DFT results

Q: What does r²SCAN give for orthorhombic BiRhO3 in Cmcm?
A: The calculated minimum vertical gap between the valence and conduction bands is 1.21 eV and the calculated Eg^SOC is 0.78 eV.
As measured, BiRhO3 (Pnma) has a band gap of 1.3 eV (powder, diffuse reflectance).

Q: What does r2SCAN+U give for monoclinic MgThV2O8 in P21?
A: The calculated minimum vertical gap between the valence and conduction bands is 3.70 eV.

Q: What does r2SCAN+U+rVV10 give for CrOF in Cmcm?
A: The calculated minimum vertical gap between the valence and conduction bands is 2.45 eV.

Task: estimate the HSE06 result for orthorhombic Pb6WO6(BO3)2 in Cmcm.
Answer: calculated minimum vertical gap between the valence and conduction bands 3.23 eV, calculated Eg^SOC 3.09 eV and calculated smallest same-k valence-to-conduction gap with SOC 3.09 eV

Q: What does r2SCAN+U+rVV10 give for monoclinic BiCrI6 in C2?
A: The calculated minimum vertical gap between the valence and conduction bands is 1.32 eV and the calculated Eg^SOC is 0.96 eV.

Task: estimate the HSE06 result for ScPS4 in P-1.
Answer: calculated minimum vertical gap between the valence and conduction bands 2.89 eV

Q: What does HSE06 give for cubic Cs2ZnSnCl6 in Fm-3m?
A: The calculated minimum vertical gap between the valence and conduction bands is 3.49 eV, the calculated Eg^SOC is 2.65 eV and the calculated smallest same-k valence-to-conduction gap with SOC is 3.47 eV.

Q: What does HSE06 give for monoclinic Rb3PaPu2Se6 in C2/m?
A: The calculated minimum vertical gap between the valence and conduction bands is 0.44 eV.

Task: estimate the HSE06 result for monoclinic KLiTiN2 in C2/m.
Answer: calculated minimum vertical gap between the valence and conduction bands 3.36 eV and calculated Eg^SOC 2.99 eV

Task: estimate the r2SCAN+rVV10 result for monoclinic Cs2Ag2PaTe4 in C2/m.
Answer: calculated minimum vertical gap between the valence and conduction bands 0.79 eV and calculated Eg^SOC 0.61 eV

Task: estimate the HSE06 result for orthorhombic YBO2Te in Cmc21.
Answer: calculated minimum vertical gap between the valence and conduction bands 2.70 eV, calculated Eg^SOC 1.98 eV and calculated smallest same-k valence-to-conduction gap with SOC 2.62 eV

Task: estimate the HSE06 result for HIO3 in P212121.
Answer: calculated minimum vertical gap between the valence and conduction bands 4.60 eV

Q: What does HSE06 give for tetragonal C17H12F12N12 in I-4?
A: The calculated minimum vertical gap between the valence and conduction bands is 6.30 eV and the calculated Eg^SOC is 6.28 eV.

Task: estimate the HSE06 result for rhombohedral Ag2ZnSnCl6 in R3.
Answer: calculated minimum vertical gap between the valence and conduction bands 4.02 eV, calculated Eg^SOC 3.68 eV and calculated smallest same-k valence-to-conduction gap with SOC 3.98 eV

Task: estimate the HSE06 result for rhombohedral MgCN2 in R-3m.
Answer: calculated minimum vertical gap between the valence and conduction bands 5.91 eV and calculated Eg^SOC 5.08 eV

Task: estimate the HSE06 result for orthorhombic Ra2GdCu2CoO7 in Pmmm.
Answer: calculated minimum vertical gap between the valence and conduction bands 1.67 eV

Task: estimate the HSE06 result for orthorhombic BaGd2MgO5 in Immm.
Answer: calculated minimum vertical gap between the valence and conduction bands 4.37 eV and calculated Eg^SOC 4.36 eV

Q: What does HSE06 give for MgCdSi2P4 in I-4?
A: The calculated minimum vertical gap between the valence and conduction bands is 2.12 eV.

Task: estimate the HSE06 result for triclinic TiNbSbO6 in P-1.
Answer: calculated minimum vertical gap between the valence and conduction bands 3.46 eV

Q: What does r²SCAN give for tetragonal Zr2FePdBi2 in I-42d?
A: The calculated minimum vertical gap between the valence and conduction bands is 1.03 eV and the calculated Eg^SOC is 0.76 eV.

Q: What does HSE06 give for K6H4S in Cmcm?
A: The calculated minimum vertical gap between the valence and conduction bands is 3.47 eV and the calculated Eg^SOC is 3.46 eV.

Task: estimate the HSE06 result for Cs2HfI2Br4 in I4/mmm.
Answer: calculated minimum vertical gap between the valence and conduction bands 3.61 eV, calculated Eg^SOC 3.32 eV and calculated smallest same-k valence-to-conduction gap with SOC 3.32 eV

Q: What does r²SCAN give for TaBP2O9 in Cc?
A: The calculated minimum vertical gap between the valence and conduction bands is 4.45 eV.

Q: What does HSE06 give for monoclinic Zr6GeTa2O18 in C2/c?
A: The calculated minimum vertical gap between the valence and conduction bands is 3.52 eV.